We ran r²SCAN, harmonic on Ti4GaC2 (Cmcm) and found that its vibrational entropy S_vib at 298 K (r2SCAN) is 133.0 J/(mol K), its highest zone-centre mode frequency from r²SCAN, neglecting LO–TO splitting is 631 1/cm, its r2SCAN imaginary soft-mode frequency (most negative value, 0 if none) is 0 1/cm, its softest optical mode frequency at the Γ point (r2SCAN, negative for an unstable mode) is 105 1/cm, its r²SCAN mean phonon frequency is 336 1/cm and its r2SCAN ZPE is 62.5 meV/atom. We ran PBEsol+DMFT on Ta5NbC4 (P4/m, tetragonal) (pressure: 3 GPa) and found that its electronic specific-heat coefficient γ is 10.78 mJ/(mol K²). When MgAgAs-type ErNiSb is calculated with r²SCAN, the S_vib at 50 K is 10.5 J/(mol K), the S_vib at 100 K is 37.8 J/(mol K), the S_vib at 200 K is 81.0 J/(mol K), the S_vib at 298 K is 108.9 J/(mol K), the S_vib at 600 K is 160.2 J/(mol K) and the S_vib at 1000 K is 198.0 J/(mol K). We ran r²SCAN+rVV10 on Ba2YSe3 (C2/m, monoclinic) and found that its molar heat capacity at constant volume at 50 K is 67.2 J/(mol K), its molar heat capacity at constant volume at 100 K is 118.2 J/(mol K), its molar heat capacity at constant volume at 200 K is 140.4 J/(mol K), its molar heat capacity at constant volume at 298 K is 145.2 J/(mol K), its molar heat capacity at constant volume at 600 K is 148.8 J/(mol K) and its molar heat capacity at constant volume at 1000 K is 149.4 J/(mol K). When Ni2CoAl (I4/mmm) is calculated with r²SCAN, the energy above the convex hull is 80 meV/atom, the cohesive energy per atom is 4.71 eV per atom, the total DOS at the Fermi energy is 0.40 per eV per atom, the unenhanced Sommerfeld coefficient γ is 3.80 mJ/(mol K²) and the D_calc is 7.57 g/cm3. We ran PBEsol+DMFT on the Ru2Ir3Co2(001) surface (C2/m, monoclinic) (15.6 Å slab) and found that its electronic specific-heat coefficient γ is 40.684 mJ/(mol K²). We ran PBEsol+DMFT on Ni7Ag2 (P-62m, hexagonal) and found that its electronic specific-heat coefficient γ is 211.50 mJ/(mol K²). When Ag6GeO4(SO4) (I4_1/amd, tetragonal) is calculated with r²SCAN, the S_vib at 50 K is 69 J/(mol K), the S_vib at 100 K is 178 J/(mol K), the S_vib at 200 K is 338 J/(mol K), the S_vib at 298 K is 454 J/(mol K), the S_vib at 600 K is 694 J/(mol K) and the S_vib at 1000 K is 888 J/(mol K). When Ba2Ag6In (P-3m1, trigonal) is calculated with r²SCAN, the energy above the convex hull is 57 meV/atom, the cohesive energy per atom is 2.84 eV per atom, the total DOS at the Fermi energy is 0.42 per eV per atom, the unenhanced Sommerfeld coefficient γ is 9.00 mJ/(mol K²) and the D_calc is 7.66 g/cm3. When Sr3Pd4Zn2 (C2/m, monoclinic) is calculated with r²SCAN, the energy above the convex hull is 9 meV/atom, the cohesive energy per atom is 3.37 eV per atom, the total DOS at the Fermi energy is 0.43 per eV per atom, the unenhanced Sommerfeld coefficient γ is 9.09 mJ/(mol K²) and the D_calc is 6.57 g/cm3. When the Sc4RuZnGa2(10-10) surface (R-3m, rhombohedral) (5.3 Å slab) is calculated with PBEsol+DMFT, the electronic specific-heat coefficient γ is 14.040 mJ/(mol K²). When TlSbO4 (P2_1/c, monoclinic) (element: Tl) is calculated with r²SCAN, harmonic, the upper bound over lower bound of the lowest forbidden phonon frequency range (DFT-r2SCAN, 1 if there is none) is 1, the r2SCAN ZPE is 64.4 meV/atom, the vibrational entropy S_vib at 298 K (r2SCAN) is 129.6 J/(mol K), the r2SCAN Tl-projected mean phonon frequency ⟨ω⟩ is 112 1/cm, the Tl-sublattice mean force constant at the r2SCAN level is 228 N/m and the square root of the one-axis MSD of thallium atoms at 0 K calculated with the r²SCAN functional is 0.0318 Å. When La3Cu4Sn4 (Immm, orthorhombic) is calculated with r²SCAN, the energy above the convex hull is 7 meV/atom, the cohesive energy per atom is 4.26 eV per atom, the total DOS at the Fermi energy is 0.25 per eV per atom, the unenhanced Sommerfeld coefficient γ is 6.5 mJ/(mol K²), the D_calc is 7.55 g/cm3 and the ΔHf (incl. SOC) is -0.586 eV per atom. We ran r²SCAN, quasi-harmonic to first order, at constant pressure, with the electrons' part, if any on Sr6Y2Al4O15 (C2, monoclinic) and found that its heat capacity at constant pressure at 300 K (r2SCAN) is 535 J/(mol K). When TiHf2 (Cmmm, orthorhombic) is calculated with PBEsol+DMFT (remark: doubtful: differences from other cells or methods may come from unequal k-meshes, smearings or other settings), the electronic specific-heat coefficient γ is 16.353 mJ/(mol K²). When Ba2MgBiAs (Cmc2_1, orthorhombic) is calculated with r²SCAN+rVV10, the S_vib at 50 K is 40.0 J/(mol K), the S_vib at 100 K is 97.0 J/(mol K), the S_vib at 200 K is 173.0 J/(mol K), the S_vib at 298 K is 220.5 J/(mol K), the S_vib at 600 K is 306.5 J/(mol K) and the S_vib at 1000 K is 369.5 J/(mol K). We ran r²SCAN on BaCaMg2Ge2 (P-3m1, trigonal) and found that its energy above the convex hull is 66 meV/atom, its cohesive energy per atom is 3.14 eV per atom, its total DOS at the Fermi energy is 0.09 per eV per atom, its unenhanced Sommerfeld coefficient γ is 1.32 mJ/(mol K²) and its D_calc is 3.88 g/cm3. When CsCl-type FeSi (pressure: 9 GPa) is calculated with PBEsol+DMFT, the electronic specific-heat coefficient γ is 2.000 mJ/(mol K²). In experiments on FeSi (cubic, P213), the Sommerfeld coefficient is 5.1 mJ/(mol K²) (linear term below 0.1 K, from defect-induced carriers). We ran PBEsol+DMFT on NiAgBr6 (C2/m) and found that its electronic specific-heat coefficient γ is 23.552 mJ/(mol K²). When B19′ NiTi (shear strain of +2.4% between the [100] and [010] directions) is calculated with PBEsol+DMFT, the electronic specific-heat coefficient γ is 2.842 mJ/(mol K²). When AgRhNpO6 (P-31c, trigonal) is calculated with r²SCAN, the energy above the convex hull is 61 meV/atom, the cohesive energy per atom is 4.92 eV per atom, the total DOS at the Fermi energy is 0.39 per eV per atom, the unenhanced Sommerfeld coefficient γ is 8.19 mJ/(mol K²), the D_calc is 7.92 g/cm3 and the ΔHf (incl. SOC) is -1.654 eV per atom. When LaHfRh2 (Cmcm, orthorhombic) is calculated with r²SCAN, the energy above the convex hull is 50 meV/atom, the cohesive energy per atom is 6.12 eV per atom, the total DOS at the Fermi energy is 0.58 per eV per atom, the unenhanced Sommerfeld coefficient γ is 5.48 mJ/(mol K²), the D_calc is 10.55 g/cm3 and the ΔHf (incl. SOC) is -0.831 eV per atom. We ran PBEsol on fluorite CaF2 (initially fluorite-type) and found that its lowest zone-centre optic mode frequency (negative when imaginary) is 249.8 1/cm, its mean coefficient of linear thermal expansion at T = 300 K is 19.06 ×10⁻⁶ K⁻¹, its heat-capacity-weighted average of the mode Grüneisen parameters at 300 K is 1.810, its isobaric heat capacity Cp at T = 300 K is 67.80 J/(mol K) and its 298.15 K entropy is 69.66 J/(mol K). Experimentally, it has a linear thermal expansion coefficient of 18.9 10⁻⁶/K (Kodak Irtran 3), a Grüneisen parameter of 1.68 (fluorite, thermodynamic, from thermal expansion, compressibility and specific heat), a heat capacity of 67.03 J/(mol K) and a standard entropy of 68.5 J/(mol K) (298 K). We ran PBEsol+DMFT on Sc6Ru3Pd2 (Immm, orthorhombic) and found that its electronic specific-heat coefficient γ is 13.30 mJ/(mol K²). We ran r²SCAN on ScCoRhIn (F-43m, cubic) and found that its energy above the convex hull is 69 meV/atom, its cohesive energy per atom is 4.70 eV per atom, its total DOS at the Fermi energy is 0.33 per eV per atom, its unenhanced Sommerfeld coefficient γ is 3.08 mJ/(mol K²) and its D_calc is 8.38 g/cm3. When Gd3CdAlS7 (P6_3, hexagonal) is calculated with r²SCAN, the molar heat capacity at constant volume at 50 K is 80 J/(mol K), the molar heat capacity at constant volume at 100 K is 169 J/(mol K), the molar heat capacity at constant volume at 200 K is 247 J/(mol K), the molar heat capacity at constant volume at 298 K is 274 J/(mol K), the molar heat capacity at constant volume at 600 K is 293 J/(mol K) and the molar heat capacity at constant volume at 1000 K is 296 J/(mol K). We ran r²SCAN on La8Ru2Ir3 (C2/m, monoclinic) and found that its energy above the convex hull is 47 meV/atom, its cohesive energy per atom is 5.54 eV per atom, its total DOS at the Fermi energy is 0.53 per eV per atom, its unenhanced Sommerfeld coefficient γ is 16.4 mJ/(mol K²), its D_calc is 7.82 g/cm3 and its ΔHf (incl. SOC) is -0.486 eV per atom. We ran r²SCAN on Sc7Hf (Fm-3m, cubic) and found that its energy above the convex hull is 113 meV/atom, its cohesive energy per atom is 4.21 eV per atom, its total DOS at the Fermi energy is 1.54 per eV per atom, its unenhanced Sommerfeld coefficient γ is 29.04 mJ/(mol K²), its D_calc is 4.17 g/cm3 and its ΔHf (incl. SOC) is 0.110 eV per atom. We ran PBEsol+DMFT on Ni3MgC (Pm-3m, cubic) and found that its electronic specific-heat coefficient γ is 14.810 mJ/(mol K²). In experiments on it, the Sommerfeld coefficient is 31.4 mJ/(mol K²) (below 30 K, from the normal-state heat capacity, on a polycrystal). We ran PBEsol+DMFT on K2SrNi2S4 (C2/m) and found that its electronic specific-heat coefficient γ is 39.798 mJ/(mol K²). When FeNiP (I-4m2, tetragonal) is calculated with r²SCAN, the energy above the convex hull is 50 meV/atom, the cohesive energy per atom is 4.62 eV per atom, the total DOS at the Fermi energy is 0.45 per eV per atom, the unenhanced Sommerfeld coefficient γ is 3.21 mJ/(mol K²) and the D_calc is 6.66 g/cm3. When Ta3Nb4 (I4/mmm, tetragonal) is calculated with r²SCAN, the energy above the convex hull is 8 meV/atom, the cohesive energy per atom is 7.08 eV per atom, the total DOS at the Fermi energy is 1.30 per eV per atom, the unenhanced Sommerfeld coefficient γ is 21.49 mJ/(mol K²), the D_calc is 12.03 g/cm3 and the ΔHf (incl. SOC) is 0.000 eV per atom.